{"formula": "triclinic Co2ZnSbO6", "sg": "P1, no. 1", "xc": "DFT-HSE06", "remark": "In HSE06's run a moment on Co fell from 1.95 to 0.01 μB. In many like cases that we examined, a state that kept its moment lay lower in HSE06, so this gap may be a higher state's, and far off", "calculated VBM–CBM gap [eV]": 3.14}
{"formula": "orthorhombic TiMo intermetallic", "sg": "Imma, no. 74", "xc": "MACE-MPA-0 (machine-learned potential)", "lowest zone-centre optic mode frequency (negative when imaginary) [cm^-1]": 166.3}
{"formula": "cubic PtCuZnGa intermetallic", "sg": "F-43m, no. 216", "xc": "DFT-r2SCAN", "λ at the reflectance dip [nm]": 530, "R_min at the reflectivity dip [%]": 26}
{"formula": "orthorhombic barium tantalum oxide (BaTa2O6)", "sg": "Pmma, no. 51", "case": "electrons in the conduction band", "xc": "r2SCAN+SOC", "absolute Seebeck coefficient S(T = 900 K) at doping level N = 1e+18 cm⁻³ [μV K⁻¹]": -668, "absolute Seebeck coefficient S(T = 900 K) at doping level N = 1e+19 cm⁻³ [μV K⁻¹]": -470, "absolute Seebeck coefficient S(T = 900 K) at doping level N = 1e+20 cm⁻³ [μV K⁻¹]": -273, "absolute Seebeck coefficient S(T = 900 K) at doping level N = 1e+21 cm⁻³ [μV K⁻¹]": -99}
{"formula": "Sr2CoTaO6", "sg": "Fm-3m", "xc": "r2SCAN+U", "electric field gradient V_zz at Sr [×10²¹ V/m²]": 0.00, "electric field gradient V_zz at Co [×10²¹ V/m²]": 0.00, "electric field gradient V_zz at Ta [×10²¹ V/m²]": 0.00, "electric field gradient V_zz at O [×10²¹ V/m²]": 6.45, "η_Q(O)": 0.00, "O quadrupolar coupling constant C_Q (absolute value) [MHz]": 3.99}
{"formula": "orthorhombic Ti3GeN", "sg": "Cmcm, no. 63", "xc": "DFT-PBEsol", "Debye temperature derived from elastic moduli [K]": 597.7}
{"formula": "monoclinic cesium silver lanthanum bromide (CsAgLaBr5)", "sg": "C2/c, no. 15", "xc": "r2SCAN+rVV10", "Ag–Br nearest-neighbor distance [Å]": 2.69, "La–Br nearest-neighbor distance [Å]": 2.92, "Cs–Br nearest-neighbor distance [Å]": 3.52}
{"formula": "monoclinic C7H3F2N", "sg": "P21/m, no. 11", "case": "at 3 GPa", "xc": "DFT (LDA)", "remark": "doubtful", "direction-averaged hole mass m_h (harmonic mean) [m0]": 2.395}
{"formula": "hexagonal rubidium iridium oxide (RbIrO2)", "sg": "P63/mmc, no. 194", "case": "temperature: 300", "xc": "Boltzmann equation in PET-MAD, on a structure that the potential relaxed and DFT didn't", "off-diagonal share of the lattice thermal conductivity at 300 K in an MLIP-based BTE calculation [%]": 0.35, "relative weight of the four-phonon channel in the scattering of phonons that carry heat, from MLIP-based Boltzmann transport at 300 K [%]": 14.8, "phonon mean free path at which the normalized cumulative κ_L reaches 0.5 (BTE with an MLFF, T = 300 K) [nm]": 81.2, "lattice thermal conductivity κ_a at 300 K (Boltzmann transport, ML potential) [W/m-K]": 62.63, "lattice thermal conductivity along the b axis at 300 K from the Boltzmann transport equation with a machine-learning potential [W/m-K]": 62.63, "κ_ph ∥ c (300 K, BTE, ML potential) [W/m-K]": 8.60}
{"formula": "tetragonal U2AsPS2", "sg": "P4/nmm, no. 129", "case": "1 + 1 superlattice", "xc": "DFT (LDA)", "remark": "doubtful: it includes the strain energy of another functional's geometry", "E_form [eV atom⁻¹]": -1.18}
{"formula": "monoclinic AsP", "sg": "P2/m, no. 10", "experimental value": "P0.5As0.5 (alloy, Cmce): band gap = 0.26 eV (absorption edge from polarised infrared reflection)", "xc": "r2SCAN+rVV10", "calculated VBM–CBM gap [eV]": 0.00}
{"formula": "FeB-type MnB", "case": "+1.5% uniaxial strain along [010]", "xc": "PBEsol+DMFT", "maximum dynamically screened moment of a d shell in the paramagnetic state [Bohr magnetons]": 1.161, "maximum instantaneous local moment of a d shell [Bohr magnetons]": 2.179, "quasiparticle mass enhancement factor m*/m_b": 3.008}
{"formula": "rhombohedral HfNCl", "sg": "R-3m, no. 166", "xc": "r2SCAN+rVV10", "pressure coefficient of the band gap dE_g/dP [meV/GPa]": -28.2, "calculated band gap volume deformation potential [eV]": 1.16, "calculated hydrostatic deformation potential of the lowest direct gap (dE/d ln V) [eV]": -0.51, "modulus of hydrostatic compression [GPa]": 41.1}
{"formula": "hexagonal Ba2CaZn6 intermetallic", "sg": "P6/mmm, no. 191", "xc": "DFT-r2SCAN", "average Bader volume of Ba [Å^3]": 28.6, "average Bader volume of Ca [Å^3]": 16.6, "average Bader volume of Zn [Å^3]": 27.1}
{"formula": "monoclinic Ag2Zn2Al3 intermetallic", "sg": "P21/c, no. 14", "xc": "DFT-r2SCAN", "bulk resistivity times mean free path along the axis where the product is largest [×10⁻¹⁶ Ω m²]": 16.9}
{"formula": "orthorhombic Al2GaCuIr2Ti3", "sg": "Amm2, no. 38", "xc": "DFT-r2SCAN", "Ga quadrupolar coupling constant C_Q (absolute value) [MHz]": 24.8, "highest nuclear quadrupole resonance frequency of gallium [MHz]": 13.1, "electric field gradient V_zz at Al [×10²¹ V/m²]": 1.82, "η_Q(Al)": 0.64, "Al quadrupolar coupling constant C_Q (absolute value) [MHz]": 6.47, "highest nuclear quadrupole resonance frequency of aluminum [MHz]": 1.82}
{"formula": "Si3N4(10-10) (P31c) on ZnAs(010) (Pbca)", "xc": "r2SCAN+rVV10", "work of separation [J/m²]": 2.41, "minimum distance across the interface d_min [Å]": 1.93, "interfacial dipole [eV]": -0.31}
{"formula": "tetragonal magnesium gallium telluride (MgGa2Te4)", "sg": "I-42m, no. 121", "case": "at 600 K", "xc": "r2SCAN+rVV10", "lattice thermal conductivity κ_L [W/m-K]": 3.1, "κ_L (isotopically pure) [W/m-K]": 3.1, "lattice thermal conductivity at a grain size of 100 nm [W/m-K]": 2.2, "lattice contribution to the thermal diffusivity [mm²/s]": 2.4, "C_V [MJ/(m³ K)]": 1.29, "anharmonic linewidth/frequency (heat-capacity-weighted, %)": 2.2}
{"formula": "orthorhombic yttrium gold tin sulfide (YAuSnS3)", "sg": "Pnma, no. 62", "xc": "DFT-r2SCAN", "3p orbital population per S atom (occupied states)": 4.7, "occupied S 3p band centre relative to the VBM [eV]": -2.98}
{"formula": "orthorhombic Ca3Ni3In intermetallic", "sg": "Cmcm, no. 63", "xc": "DFT-r2SCAN", "L*": 79, "CIE a*": 1, "CIELAB yellow-blue coordinate b*": 2, "chroma C*": 2}
{"formula": "Y2MgCu", "sg": "P4/mmm", "xc": "DFT-r2SCAN", "remark": "metallic, and in good metals electrons carry most of the heat", "K/G": 1.87, "v_l [km/s]": 4.50, "transverse sound velocity [km/s]": 2.51, "Debye velocity [km/s]": 2.80, "Debye temperature θ_D [K]": 287, "κ_min [W/m-K]": 0.63}
{"formula": "cubic platinum silicide (PtSi64)", "sg": "P-43m, no. 215", "xc": "DFT-r2SCAN", "remark": "has imaginary modes; without LO-TO splitting", "highest-frequency Γ mode without LO–TO splitting [cm^-1]": 516}
{"formula": "ZnInON", "sg": "Pmc21", "case": "electrons", "xc": "HSE06+SOC", "absolute Seebeck coefficient S(T = 300 K) at doping level N = 1e+18 cm⁻³ [μV K⁻¹]": -239, "absolute Seebeck coefficient S(T = 300 K) at doping level N = 1e+19 cm⁻³ [μV K⁻¹]": -86, "absolute Seebeck coefficient S(T = 300 K) at doping level N = 1e+20 cm⁻³ [μV K⁻¹]": -24}
{"formula": "cinnabar-type HgO", "experimental value": "HgO (Pnma): band gap = 1.9 eV (powder)", "xc": "DFT-HSE06", "calculated minimum direct band gap [eV]": 2.60, "calculated E_g^SOC [eV]": 2.41, "calculated direct band gap with SOC [eV]": 2.61}